## La2SeO2 (P-3m1, 5 atoms per cell, diffraction)
Lab-measured results
unit-cell volume: 102.2 Å³

## Ho4S3(Si2O7) (tetragonal, I41/amd, Z = 8)
Lab-measured results
unit-cell volume: 1843 Å³

## NaMo6Se8 (R-3, hexagonal axes, 45 atoms per cell, 300 K, diffraction)
Lab-measured results
unit-cell volume: 929.6 Å³

## CePu4Co3 (I4/mcm, 32 atoms per cell, diffraction)
Lab-measured results
unit-cell volume: 619.8 Å³

## CdH7C4SN3O6 (P-1, Z = 2, 298 K, diffraction)
Lab-measured results
unit-cell volume: 479.1 Å³

## NaUBO5 (Pbcm, 32 atoms per cell, diffraction)
Lab-measured results
unit-cell volume: 424.9 Å³

## C5H6ON2S (P21/c, Z = 4, 295 K, diffraction)
Lab-measured results
unit-cell volume: 633.9 Å³

## Na3Bi (DO18, P63/mmc, 8 atoms per cell)
Lab-measured results
unit-cell volume: 249.9 Å³

## ThIn3 (Pm-3m, Z = 1, diffraction)
Lab-measured results
unit-cell volume: 122 Å³

## ThAs2 (Cu2Sb type, P4/nmm, 6 atoms per cell)
Lab-measured results
unit-cell volume: 143.2 Å³

## Dy(MnAl2)4 (I4/mmm, 26 atoms per cell, diffraction)
Lab-measured results
unit-cell volume: 399.8 Å³

## CoTa2O6 (tetragonal, FeTa2O6 type, P42/mnm, 18 atoms per cell)
Lab-measured results
unit-cell volume: 206.3 Å³